Calculated properties

crystal & space group & case & functional & result & measured \\
\hline
Al$_{2}$NiGeO$_{6}$ & R3 & - & HSE06 & sizes of the largest moments within atomic spheres (Ni) 1.70 μB & - \\
IrRhNbTi & I-4m2 & - & r2SCAN & states at Fermi level with spin-orbit coupling 0.90 per eV per atom; cohesive energy with spin-orbit coupling 6.32 eV/atom & - \\
CoVSiGe & Pmm2 & 1 + 1 superlattice & HSE06 & computed band gap 0.00 eV & - \\
Au$_{5}$Ag$_{6}$Sb & C2/m & - & r2SCAN & states at the Fermi level 0.30 per eV per atom & - \\
ZnHg$_{4}$SeTe$_{4}$ & R3m & - & r2SCAN & lattice constant a 4.529 Å; lattice constant c 55.53 Å; density 7.359 g/cm³; mean distance to the nearest neighbour 2.735 Å & - \\
GaIrV$_{6}$ & Amm2 & - & r2SCAN & resistivity times mean free path along worst axis 37.5 ×10⁻¹⁶ Ω m² & - \\
CuSrOSe & P6$_{3}$mc & - & r2SCAN & mean Bader basin volume (Sr) 18.1 Å³; mean Bader basin volume (Cu) 14.0 Å³; mean Bader basin volume (O) 17.0 Å³; mean Bader basin volume (Se) 30.1 Å³ & - \\
KNa2GdBr6 & R3 & - & HSE06 & computed least direct gap 5.55 eV & - \\
Zn$_{4}$P$_{6}$N$_{12}$S & I-43m & - & GW (G₀W₀@r2SCAN) & computed band gap 6.00 eV & - \\
MoPuB$_{4}$ & Pbam & - & r2SCAN & formation energy -0.57 eV/atom & - \\
Ba2GaTiTe5 & Cmc21 & - & r2SCAN+rVV10 & quadrupole coupling size (Ti) 35.6 MHz; highest NQR line (Ti) 7.59 MHz & - \\
Pt$_{2}$HfNbSe$_{8}$ & C2/m & - & r2SCAN+rVV10 & mean distance from the Se site to its 3 nearest neighbours 2.573 Å & - \\
GaAu$_{6}$Y$_{2}$ & P-3m1 & - & r2SCAN & interband ε2 (3 eV) 5.0; interband ε2 (5 eV) 7.7 & - \\
Re$_{2}$TiS$_{4}$Se$_{2}$ & P3m1 & at 4 GPa & r2SCAN+rVV10 & density of states within about 0.2 eV of the Fermi level 0.612 states/eV per atom & - \\
Mn$_{3}$NiY$_{4}$O$_{12}$ & P-1 & - & r2SCAN+U & computed least direct gap 0.62 eV & - \\
L10 PtFe & - & - & AM05 & volume 13.4 Å³/atom & volume = 13.80 Å³/atom (diffraction) \\